DFT results

La3IrC4 (C2/m, no. 12) was studied in DFT-r2SCAN, where its reflectance at a wavelength of 450 nm equals 36 %, its reflectance at a wavelength of 550 nm equals 37 %, its reflectance at a wavelength of 633 nm equals 47 % and its reflectance at a wavelength of 650 nm equals 48 %. SrCaAg2Ga2 (P-3m1) was studied in DFT-PBEsol, where its formation energy from the elements equals -0.39 eV per atom. Within DFT-r2SCAN, Sc2CoNiGa10 (P4/mmm, no. 123) is found to have an average imaginary part of the interband relative permittivity (800–2500 nm) of 29. Within r2SCAN+U, NaLiMoCl6 (P-31c, no. 163) is found to have an average net Bader charge per Na atom of 0.89 e, an average net Bader charge per Li atom of 0.91 e, an average net Bader charge per Mo atom of 2.03 e and an average net Bader charge per Cl atom of -0.64 e. RbBaHgBr5 (C2/c, no. 15) was studied in r2SCAN+rVV10, where its NN Hg–Br separation equals 2.63 Å, its NN Ba–Br separation equals 3.07 Å and its NN Rb–Br separation equals 3.30 Å. Within r2SCAN+rVV10 shifted to the HSE06 gap, Cs2RbPaS4 (P2/m, no. 10) is found to have a refractive index in the long-wavelength limit of 2.08, an ε_inf of 4.33, a refractive index n (λ = 589 nm) of 2.19, a long-wavelength birefringence of 0.176, a Δn at 589 nm of 0.219 and an Abbe no. of 11. Sn2Te5 (C2/m) was studied in HSE06 + spin-orbit coupling, where its intrinsic conductivity per relaxation time σ/τ at 300 K along the least conductive axis equals 0.00089 ×10¹⁸ per Ω m s, its intrinsic conductivity per relaxation time σ/τ at 600 K along the least conductive axis equals 0.053 ×10¹⁸ per Ω m s and its intrinsic conductivity per relaxation time σ/τ at 900 K along the least conductive axis equals 0.30 ×10¹⁸ per Ω m s. norsethite BaMg(CO3)2 (R-3m, no. 166) was studied in DFT-r2SCAN, where its ratio of bulk to shear moduli (K/G) equals 2.21, its speed of longitudinal sound waves equals 5.82 km s⁻¹, its sound velocity vT (shear mode) equals 3.09 km s⁻¹, its average sound velocity equals 3.45 km s⁻¹, its θD equals 448 K and its minimum lattice thermal conductivity equals 1.3 W/(m·K). Sr2PuCl8 (C2/m, no. 12) was studied in r2SCAN+rVV10, where its volume per atom equals 28.9 A^3/atom. Within DFT-r2SCAN, ZrCrSi (Pnma) is found to have a mean Cr spin moment together with the spin it induces in its surroundings of 2.51 μ_B. Within r2SCAN+rVV10, Sr2SiTe2Se2 (P21/m, no. 11) is found to have a C11 of 58.2 GPa, a C12 of 21.8 GPa, a C13 of 22.0 GPa, a C22 of 64.5 GPa, a C23 of 18.1 GPa and a C33 of 60.6 GPa. Within DFT-HSE06, Sc2SnSb (R-3m, no. 166) (in the Sc2SnAs lattice) is found to have a theoretical energy gap of 0.00 eV. BaBi2Mo4O16 (C2/c, no. 15) was studied in DFT-r2SCAN, where its barium electric field gradient (Vzz) equals -14.2 ×10²¹ V/m², its Ba quadrupolar asymmetry parameter ηQ equals 0.65, its Ba quadrupolar coupling magnitude equals 81.2 MHz, its highest Ba NQR frequency equals 43.4 MHz, its bismuth electric field gradient (Vzz) equals 8.17 ×10²¹ V/m² and its Bi quadrupolar asymmetry parameter ηQ equals 0.95. Within r2SCAN + spin-orbit coupling, Ta3S5 (P1, no. 1) (remark: The undoped crystal's own electrons and holes change the coefficient by 10 μV/K or more up to 10²⁰ per cm³ at 300 K, up to 10²⁰ at 600 K and up to 10²⁰ at 900 K, and the second set's often at heavier doping and lower temperature too. Those values hang on the overlap, and on giving electrons and holes the same relaxation time. r2SCAN can close a real gap. HSE06 gives these bands no gap) is found to have an intrinsic conductivity per unit relaxation time (σ/τ) along the best-conducting principal axis at T = 300 K of 6.0 ×10¹⁸ per Ω m s, an intrinsic conductivity per unit relaxation time (σ/τ) along the best-conducting principal axis at T = 600 K of 11 ×10¹⁸ per Ω m s, an intrinsic conductivity per unit relaxation time (σ/τ) along the best-conducting principal axis at T = 900 K of 17 ×10¹⁸ per Ω m s, an undoped σ/τ along the second-best conducting axis at 300 K of 4.9 ×10¹⁸ per Ω m s, an undoped σ/τ along the second-best conducting axis at 600 K of 8.0 ×10¹⁸ per Ω m s and an undoped σ/τ along the second-best conducting axis at 900 K of 11 ×10¹⁸ per Ω m s. C4H12Mo5N2O16 (C2/c, no. 15) was studied in r2SCAN+U+rVV10, where its convex hull distance ΔE_hull equals 186 meV/atom and its crystal density equals 3.31 g/cm3. SrCoZn (Imma, no. 74) was studied in DFT-r2SCAN, where its total magnetic moment per atom equals 0.39 μ_B/atom. Within r2SCAN + spin-orbit coupling, conduction electrons in HfPtSi (Pnma, no. 62) (remark: The undoped crystal's own electrons and holes change the coefficient by 10 μV/K or more up to 10²⁰ per cm³ at 300 K, up to 10²⁰ at 600 K and up to 10²¹ at 900 K, and the second set's often at heavier doping and lower temperature too. Those values hang on the overlap, and on giving electrons and holes the same relaxation time. HSE06 gives these bands no gap) is found to have an absolute Seebeck coefficient S(T = 900 K) at doping level N = 1e+18 cm⁻³ of -19 uV/K, an absolute Seebeck coefficient S(T = 900 K) at doping level N = 1e+19 cm⁻³ of -20 uV/K, an absolute Seebeck coefficient S(T = 900 K) at doping level N = 1e+20 cm⁻³ of -30 uV/K and an absolute Seebeck coefficient S(T = 900 K) at doping level N = 1e+21 cm⁻³ of -73 uV/K. Within HISS+SOC, the (010) surface of La2AlSi (Amm2) (4.5 Å film) (remark: doubtful: it includes the strain energy of another functional's geometry) is found to have a specific surface energy of 1.14 J/m2. Within DFT-r2SCAN, CaTi2F10 (C2, no. 5) is found to have a convex hull distance ΔE_hull of 38 meV/atom, a cohesive energy of the solid of 5.33 eV per atom and a crystal density of 2.65 g/cm3. When ScCo2 (Fd-3m) is measured, the volume is 13.63 Å³/atom (diffraction). cubic Laves phase ScCo2 was studied in DFT-r2SCAN, where its volume per atom equals 13.7 A^3/atom. Within rVV10, ordered Hf0.2Zr0.8Se2 (P-3m1, no. 164) (+3% uniaxial strain parallel to [11-20]) is found to have a volume per atom of 26.4 A^3/atom. Within DFT-r2SCAN, hexagonal CsMgCl3 is found to have a minimum optical phonon frequency ω_min at the Γ point (imaginary modes negative) of 36.90 1/cm. Within r2SCAN with hybrid band edges, the GaN/Ti0.7La0.3O1.85 interface (remark: a learned potential made the glass) is found to have a valence band offset (hole barrier) of 0.799 eV. HfTiRh2 (P4/mmm) was studied in DFT-r2SCAN, where its NN Ti–Rh separation equals 2.64 Å and its NN Hf–Rh separation equals 2.88 Å.